Calculations on F6 Fe1 Mg1 in Cmmm with r2SCAN+U yield a formation energy from the elements of -2.67 eV/atom. Calculations on Ga2 Ge1 Mg1 N4 in I-4 with BLYP (remark: doubtful: it includes the strain energy of another functional's geometry) yield a formation energy from the elements of -0.41 eV/atom. Calculations on K2 O2 Pd1 in Immm with r2SCAN+rVV10 yield a formation energy from the elements of -1.23 eV/atom. Calculations on bismuth tellurochloride in P2_1/m with r2SCAN+rVV10 yield a formation energy from the elements of -0.68 eV/atom. As measured, BiTeCl (P63mc) has a formation enthalpy of -165 kJ/mol (at 298 K, from vapour pressures). With PBE, we obtain for MgCoGa2 in P-421m a formation energy from the elements of -0.24 eV/atom. With r2SCAN+D4, we obtain for BOF in Pbca a formation energy from the elements of -2.77 eV/atom. Measurements on B3O3F3 (phase not stated) find a formation enthalpy of -2454 kJ/mol (298.15 K, solution calorimetry). With PBEsol, we obtain for LiSn in Pm-3m a formation energy from the elements of -0.35 eV/atom. As measured, LiSn (ζ) has a formation enthalpy of -70.2 kJ/mol. With rev-vdW-DF2, we obtain for Br2 F2 Si1 in Fdd2 a formation energy from the elements of -1.95 eV/atom. Calculations on I1 S1 Y1 in Pmmn with r2SCAN+D4 yield a formation energy from the elements of -2.10 eV/atom. Calculations on Ga3 Pd4 Si1 in R3 with r2SCAN+rVV10 yield a formation energy from the elements of -0.63 eV/atom. Calculations on Cu2 In1 Sb1 in P-6m2 with r²SCAN yield a formation energy from the elements of -0.04 eV/atom. With PBEsol, we obtain for As3 P1 Sc4 in Pm-3m a formation energy from the elements of -1.45 eV/atom. With r2SCAN+rVV10, we obtain for ZnIn4Sb5 in I-4 a formation energy from the elements of -0.14 eV/atom. With r²SCAN, we obtain for Bi2 Ge1 Mg1 O6 in R3 a formation energy from the elements of -1.79 eV/atom. Calculations on TiVB2 in P4/mmm with MACE-MPA-0 (machine-learned potential) yield a formation energy from the elements of -0.40 eV/atom. With r²SCAN, we obtain for Cs1 Np1 O4 in P4/mmm a formation energy from the elements of -2.61 eV/atom. Calculations on As1 Ba1 H1 Ni1 in P4/nmm with r²SCAN yield a formation energy from the elements of -0.71 eV/atom. Calculations on Mo1 Nb1 S2 Se2 in P3m1 with optB88-vdW (remark: doubtful: it includes the strain energy of another functional's geometry) yield a formation energy from the elements of -0.91 eV/atom. With PBEsol, we obtain for B6 Nb1 Ta2 in R-3m a formation energy from the elements of -0.74 eV/atom. With r²SCAN, we obtain for RbSbBr2F2 in P21/m a formation energy from the elements of -1.93 eV/atom. With HSE06, we obtain for Bi1 O1 Rb1 Se1 in P4/nmm a formation energy from the elements of -0.99 eV/atom. With r²SCAN, we obtain for Ca3Al2Si2 in Immm a formation energy from the elements of -0.49 eV/atom. With r2SCAN+rVV10, we obtain for Cu1 I3 Mn1 in C222_1 a formation energy from the elements of -0.52 eV/atom. With r2SCAN+rVV10, we obtain for K1 Se2 Y1 in R-3m a formation energy from the elements of -2.06 eV/atom. Calculations on Be1 Ge1 N2 in Pmc2_1 with HSE06 yield a formation energy from the elements of -0.69 eV/atom. Calculations on Au1 H3 Sr2 in P-3m1 with HSE06 yield a formation energy from the elements of -0.51 eV/atom. With r2SCAN+rVV10, we obtain for Nd1 O2 Tl1 in Fd-3m a formation energy from the elements of -2.41 eV/atom. Calculations on Co1 Si4 V3 in R3 with PBEsol yield a formation energy from the elements of -0.52 eV/atom. With rev-vdW-DF2, we obtain for C2 Mg1 O6 Pb1 in R-3 a formation energy from the elements of -1.83 eV/atom. With PBE, we obtain for calcium metaborate in C2/c a formation energy from the elements of -2.70 eV/atom. In experiments on CaB2O4 (Pbcn), the formation enthalpy is -2030.9 kJ/mol (single crystal, 298 K). With WC, we obtain for Cu1 Ir1 in Pmmn (remark: doubtful: it includes the strain energy of another functional's geometry) a formation energy from the elements of 0.12 eV/atom. Calculations on L10 NiCu in P4/mmm with MACE-MPA-0 (machine-learned potential) yield a formation energy from the elements of 0.05 eV/atom.